First-principles data

* tetragonal GaRuMg [I4mm]: PBEsol+DMFT electronic heat capacity coefficient γ 3.267 mJ/(mol K²)
* orthorhombic CuIrZr2 [Pmc21]: r2SCAN energy above hull 39 meV/atom, cohesive energy 6.20 eV/atom, states at Fermi level 0.67 per eV per atom, unenhanced Sommerfeld coefficient 6.32 mJ/(mol K²), density 10.03 g/cm³, formation energy with spin-orbit coupling -0.600 eV/atom
* LaCuO3 [R-3c], -0.5% biaxial strain in the (10-10) plane: PBEsol+DMFT electronic heat capacity coefficient γ 3.640 mJ/(mol K²)
* tetragonal Ir4La2LiGe3 [P-4m2]: r2SCAN energy above hull 0.0 meV/atom, cohesive energy 5.77 eV/atom, states at Fermi level 0.47 per eV per atom, unenhanced Sommerfeld coefficient 11.0 mJ/(mol K²), density 11.47 g/cm³, formation energy with spin-orbit coupling -0.799 eV/atom
* trigonal Al4ZrC4 [P-3m1]: r2SCAN isochoric heat capacity (50 K) 8.1 J/(mol K), isochoric heat capacity (100 K) 42.3 J/(mol K), isochoric heat capacity (200 K) 109.8 J/(mol K), isochoric heat capacity (298 K) 152.1 J/(mol K), isochoric heat capacity (600 K) 200.7 J/(mol K), isochoric heat capacity (1000 K) 215.1 J/(mol K)
* rhombohedral BaPb2C2O6F2 [R-3m]: r2SCAN+rVV10 vibrational entropy (50 K) 47 J/(mol K), vibrational entropy (100 K) 124 J/(mol K), vibrational entropy (200 K) 247 J/(mol K), vibrational entropy (298 K) 334 J/(mol K), vibrational entropy (600 K) 516 J/(mol K), vibrational entropy (1000 K) 667 J/(mol K)
* orthorhombic Bi5Rh3Ba2 [Ibam]: r2SCAN+rVV10 energy above hull 57 meV/atom, cohesive energy 3.99 eV/atom, states at Fermi level 0.42 per eV per atom, unenhanced Sommerfeld coefficient 9.9 mJ/(mol K²), density 10.12 g/cm³, formation energy with spin-orbit coupling -0.485 eV/atom
* monoclinic Ta2LiH6 [C2/m]: r2SCAN energy above hull 0.0 meV/atom, cohesive energy 3.74 eV/atom, states at Fermi level 0.27 per eV per atom, unenhanced Sommerfeld coefficient 5.67 mJ/(mol K²), density 9.06 g/cm³, formation energy with spin-orbit coupling -0.240 eV/atom
* tetragonal Sc3LuN4 [P4/mmm]: PET-OMAD-S (machine-learned potential) entropy at 298.15 K 138.48 J/(mol K)
* trigonal Ni3Pt2Co(10-10) [P-3m1], slab thickness = 4.6 Å: PBEsol+DMFT electronic heat capacity coefficient γ 166.14 mJ/(mol K²)
* TiCo6Al6 [Immm], -2% biaxial strain in the (001) plane: PBEsol+DMFT electronic heat capacity coefficient γ 52.88 mJ/(mol K²)
* trigonal Pt2NbS5Se [P3m1]: PBEsol+DMFT electronic heat capacity coefficient γ 7.083 mJ/(mol K²)
* orthorhombic Au2PdCa5 [Pbam]: r2SCAN energy above hull 26 meV/atom, cohesive energy 3.32 eV/atom, states at Fermi level 0.51 per eV per atom, unenhanced Sommerfeld coefficient 9.68 mJ/(mol K²), density 5.26 g/cm³, formation energy with spin-orbit coupling -0.652 eV/atom
* tetragonal FeV3 [P4/mmm]: r2SCAN energy above hull 20 meV/atom, cohesive energy 4.74 eV/atom, states at Fermi level 0.69 per eV per atom, unenhanced Sommerfeld coefficient 6.52 mJ/(mol K²), density 6.86 g/cm³
* hexagonal SnPd2Te [P-6m2]: r2SCAN energy above hull 6 meV/atom, cohesive energy 3.89 eV/atom, states at Fermi level 0.34 per eV per atom, unenhanced Sommerfeld coefficient 3.20 mJ/(mol K²), density 9.11 g/cm³, formation energy with spin-orbit coupling -0.446 eV/atom
* Ni2SiO4 spinel: r2SCAN+U, quasi-harmonic to first order, at constant pressure, with the electrons' part, if any heat capacity at constant pressure at 300 K by r2SCAN+U 122.5 J/(mol K); vs expt.: heat capacity = 120.8 J/(mol K) (298.15 K, evaluated compilation)
* hexagonal CrHf2B6 [P6/mmm]: PBEsol+DMFT electronic heat capacity coefficient γ 49.617 mJ/(mol K²)
* RuCo2Ag [P3m1]: PBEsol+DMFT electronic heat capacity coefficient γ 62.88 mJ/(mol K²)
* Ga2O3 [R-3]: PBEsol lowest optical phonon at the zone centre (negative if imaginary) 131.9 cm⁻¹, mean linear thermal expansion coefficient at 300 K 5.880 10⁻⁶/K, mean Grüneisen parameter at 300 K 0.972, heat capacity at constant pressure at 300 K 95.15 J/(mol K), entropy at 298.15 K 88.95 J/(mol K); vs expt.: Ga2O3 (C2/m): linear thermal expansion coefficient = 7 10⁻⁶/K; Ga2O3 (rhombic): heat capacity = 92.1 J/(mol K) (298 K); Ga2O3 (β, monoclinic, C2/m): standard entropy = 85 J/(mol K)
* rhombohedral RuAg6F12 [R-3]: r2SCAN vibrational entropy (50 K) 112 J/(mol K), vibrational entropy (100 K) 266 J/(mol K), vibrational entropy (200 K) 500 J/(mol K), vibrational entropy (298 K) 663 J/(mol K), vibrational entropy (600 K) 975 J/(mol K), vibrational entropy (1000 K) 1212 J/(mol K)
* tetragonal Au4Sc [I4/m]: r2SCAN vibrational entropy (50 K) 38.5 J/(mol K), vibrational entropy (100 K) 96.0 J/(mol K), vibrational entropy (200 K) 172.0 J/(mol K), vibrational entropy (298 K) 219.5 J/(mol K), vibrational entropy (600 K) 305.5 J/(mol K), vibrational entropy (1000 K) 369.0 J/(mol K)
* La3AlVS7 [P63]: r2SCAN vibrational entropy (50 K) 34 J/(mol K), vibrational entropy (100 K) 112 J/(mol K), vibrational entropy (200 K) 253 J/(mol K), vibrational entropy (298 K) 358 J/(mol K), vibrational entropy (600 K) 556 J/(mol K), vibrational entropy (1000 K) 706 J/(mol K)
* orthorhombic Ag4Sc3Si4 [Immm]: r2SCAN energy above hull 157 meV/atom, cohesive energy 4.16 eV/atom, states at Fermi level 0.40 per eV per atom, unenhanced Sommerfeld coefficient 10.2 mJ/(mol K²), density 5.68 g/cm³
* rhombohedral Y4Se3 [R-3m]: r2SCAN+rVV10 energy above hull 22 meV/atom, cohesive energy 5.37 eV/atom, states at Fermi level 0.43 per eV per atom, unenhanced Sommerfeld coefficient 7.00 mJ/(mol K²), density 5.51 g/cm³
* tetragonal CaSr15 [P4/mmm]: r2SCAN cohesive energy 1.81 eV/atom, states at Fermi level 0.69 per eV per atom, unenhanced Sommerfeld coefficient 26.1 mJ/(mol K²), density 2.50 g/cm³
* orthorhombic VTaTiZrN2 [Pmm2], 1:1 superlattice: PBEsol+DMFT electronic heat capacity coefficient γ 9.528 mJ/(mol K²)
* tetragonal Nb4BaO6 [P4/mmm]: r2SCAN energy above hull 0.0 meV/atom, cohesive energy 6.74 eV/atom, states at Fermi level 0.21 per eV per atom, unenhanced Sommerfeld coefficient 5.5 mJ/(mol K²), density 6.96 g/cm³
* CrHf3Te8 [R-3m]: r2SCAN+rVV10 energy above hull 26 meV/atom, cohesive energy 4.46 eV/atom, states at Fermi level 0.23 per eV per atom, unenhanced Sommerfeld coefficient 6.6 mJ/(mol K²), density 7.30 g/cm³, formation energy with spin-orbit coupling -0.810 eV/atom
* tetragonal Ga3Zn4CuLa2 [P-4m2]: r2SCAN energy above hull 32 meV/atom, cohesive energy 3.11 eV/atom, states at Fermi level 0.39 per eV per atom, unenhanced Sommerfeld coefficient 9.2 mJ/(mol K²), density 7.04 g/cm³
* tetragonal Tl2PdNaF6 [I4/mmm]: PBEsol+DMFT electronic heat capacity coefficient γ 10.55 mJ/(mol K²)
* orthorhombic CoGe2 [Cmce], +5.4% shear, axes [001] and [100]: PBEsol+DMFT electronic heat capacity coefficient γ 3.264 mJ/(mol K²)
* monoclinic Rh2Ru3FeTi2B2 [P2/m]: r2SCAN energy above hull 16 meV/atom, cohesive energy 6.22 eV/atom, states at Fermi level 0.35 per eV per atom, unenhanced Sommerfeld coefficient 8.2 mJ/(mol K²), density 9.11 g/cm³